First-principles data

DFT-r2SCAN gives ScAsS (space group Pnma) a volume of 19.8 Å^3/atom. HISS predicts that AgSrBa (space group I4mm) has a volume of 42.6 Å^3/atom. r²SCAN+SOC predicts that In5PdY3 (space group P-62m) (+1.5% [1-100] uniaxial strain) has a volume of 24.2 Å^3/atom. DFT-r2SCAN gives Ir7Si (space group Fm-3m) a volume of 14.0 Å^3/atom. PET-OMAD-S (machine-learned potential) gives Ga2Zn2Ca (space group Fmmm) a volume of 18.4 Å^3/atom. r²SCAN+D3(BJ)-ATM gives RhTi2 (space group I4/mmm) (+0.5% biaxial strain parallel to (100)) a volume of 15.2 Å^3/atom. DFT-r2SCAN predicts that Al4GaRh5 (space group P4/mmm) has a volume of 13.3 Å^3/atom. DFT-r2SCAN predicts that ErZrSb (space group I4/mmm) has a volume of 24.8 Å^3/atom. r²SCAN+rVV10 predicts that URb3Sb3Se8 (space group R-3m) has a volume of 32.3 Å^3/atom. DFT-r2SCAN predicts that Al2MoTi3 (space group Cmmm) has a volume of 16.0 Å^3/atom. DFT-r2SCAN gives BiMnMg14 (space group P-6m2) a volume of 22.4 Å^3/atom. DFT-r2SCAN gives RhMnGe (space group Pnma) a volume of 14.9 Å^3/atom. As measured, RhMnGe (Ima2) has a volume of 14.71 Å³/atom (diffraction). DFT-r2SCAN gives In3NiAg4 (space group P2/m) (+1% biaxial strain parallel to (100)) a volume of 18.7 Å^3/atom. r²SCAN+rVV10 gives CrW2Se4Te2 (space group P3m1) (-2.4% [0001] uniaxial strain) (remark: not the ground state; doubtful) a volume of 21.9 Å^3/atom. DFT-r2SCAN gives SnAuNi2 (space group I4/mmm) a volume of 14.4 Å^3/atom. DFT-r2SCAN gives Pd2Mg9Y3 (space group Immm) a volume of 22.9 Å^3/atom.